GeSiSe3 in No. 12, selenium on the silicon site
functional: HSE06
remark: further charges may be stable
(0/-) level relative to the valence band maximum: 0.43 eV
(0/-) level's depth below the conduction band minimum: 1.11 eV
(-/2-) level relative to the valence band maximum: 0.66 eV
(-/2-) level's depth below the conduction band minimum: 0.89 eV

La2Pd5Ag in No. 139
functional: r2SCAN
Im ε_inter at ħω = 3 eV: 14
Im ε_inter at ħω = 5 eV: 11

B19 WIr, -0.75% (010) biaxial strain
functional: r2SCAN
min. optical phonon freq. at Γ (imag. as negative): 94.09 cm⁻¹

Na2CaF4 in No. 141
functional: r2SCAN
energy above the convex hull: 49 meV per atom
E_coh: 4.56 eV per atom
crystal density: 3.00 g/cc

Na3Sr2WO6 in No. 12
functional: r²SCAN+U
effective electron mass in the a direction: 2.7 m0
me*[010]: 5.8 m0
electron effective mass perpendicular to the ab plane: 5.9 m0

Nb8V2Mo, (100)-oriented slab, roughly 8 angstroms thick, using the ordered phase's crystallographic axes
functional: r2SCAN
calculated band gap: 0.00 eV

Sc2Zr2CBi2 in No. 139
functional: r2SCAN
magnitude of CQ(Zr): 114 MHz
frequency of the uppermost Zr NQR line: 34.1 MHz
electric field gradient Vzz at C: 1.14 ×10²¹ V/m²
electric field gradient asymmetry η at the carbon nucleus: 0.00
electric field gradient Vzz at Bi: -9.34 ×10²¹ V/m²
electric field gradient asymmetry η at the bismuth nucleus: 0.00

Ti2Au2Ga in Cmmm
functional: r2SCAN
remark: elastically unstable
elastic stiffness constant C11: 192 GPa
elastic stiffness constant C12: 115 GPa
elastic stiffness constant C13: 78.1 GPa
elastic stiffness constant C22: 214 GPa
elastic stiffness constant C23: 94.3 GPa
elastic stiffness constant C33: 193 GPa

CsLiNpTe3 in Cmcm
functional: r²SCAN+rVV10
density of states effective mass for electrons: 11 m0
effective DOS Nc (T = 300 K): 9.6e+20 cm⁻³
splitting between the lowest CB and the next like-spin CB: 0.00 eV
effective mass of holes: 2.2 m0
hole density-of-states effective mass: 3.2 m0
effective density of states in the valence band at 300 K: 1.5e+20 cm⁻³

Mg6Bi2PN in No. 225, p-type transport
functional: r²SCAN with spin–orbit coupling
remark: The undoped crystal's own electrons and holes change the coefficient by 10 μV/K or more up to 10¹⁸ per cm³ at 600 K and up to 10¹⁹ at 900 K, and the second set's often at heavier doping and lower temperature too. Those values hang on the gap, and on giving electrons and holes the same relaxation time. r2SCAN usually makes a gap too narrow. HSE06 gives these bands a gap of 0.61 eV
thermoelectric power at 900 K and a carrier density of 1e+18 cm⁻³: 67 μV K⁻¹
thermoelectric power at 900 K and a carrier density of 1e+19 cm⁻³: 342 μV K⁻¹
thermoelectric power at 900 K and a carrier density of 1e+20 cm⁻³: 192 μV K⁻¹
thermoelectric power at 900 K and a carrier density of 1e+21 cm⁻³: 104 μV K⁻¹

TiCrAl6 (112) in No. 123, terminated by TiCrAl6 over TiCrAl6
functional: r2SCAN
γ_surf: 1.44 J m⁻²

Sc2Pt4ZnSi3 in No. 115
functional: r2SCAN
ε1 at 633 nm: -2.0
ε″(633 nm): 14

La3SbI3 in No. 214
functional: HSE06
calculated band gap: 0.00 eV

CsCl-type RuGa
functional: PBEsol
ΔHf: -0.30 eV per atom
experiment: formation enthalpy -70.8 kJ/mol (by direct synthesis calorimetry)

Ba2MgBiSb in No. 36, excess electron self-trapped as a small polaron
functional: r²SCAN+rVV10
remark: no self-trapped carrier was found
polaron binding energy: 0.00 eV

Ti4AlC3 in P63/mmc, temperature: 1600
functional: PET-MAD, by classical dynamics at 300 K
linear CTE at 300 K (MD, universal potential): 7.6 10⁻⁶/K

BaScCo4P4 in No. 123
functional: r2SCAN
Im ε_inter at ħω = 3 eV: 9.3
Im ε_inter at ħω = 5 eV: 8.6

ordered Ta2.5Nb2.5W in No. 12
functional: r2SCAN
density of states at the Fermi level: 1.07 per eV per atom

Ba3Ag2Zn9 in No. 71
functional: r2SCAN
ΔHf: -0.16 eV per atom

Y12Cu5Sn in No. 71
functional: r2SCAN
electric field gradient Vzz at Sn: 5.02 ×10²¹ V/m²
electric field gradient asymmetry η at the tin nucleus: 0.74

Fe2RuGa in No. 216
functional: r2SCAN
remark: metallic, and in good metals electrons carry most of the heat
B/G: 3.98
longitudinal elastic wave velocity (vl): 5.35 km/s
shear wave velocity: 2.32 km/s
Debye velocity: 2.62 km/s
Debye characteristic temperature: 334 K
lower limit of lattice thermal conductivity: 1.0 W/mK

Gd3MgAlS7 in P63
functional: r2SCAN
magnitude of CQ(Mg): 0.447 MHz
frequency of the uppermost Mg NQR line: 0.134 MHz
electric field gradient Vzz at Al: -0.25 ×10²¹ V/m²
electric field gradient asymmetry η at the aluminum nucleus: 0.00
magnitude of CQ(Al): 0.880 MHz
frequency of the uppermost Al NQR line: 0.264 MHz

Li2PuI6 in No. 162
functional: r²SCAN+rVV10
conduction-band effective mass: 10.00 m0

C5H6Cl2GaN in No. 2
functional: r²SCAN+rVV10
effective electron mass at 10° to the b* axis: 2.9 m0
me* at 9° from a: 8.6 m0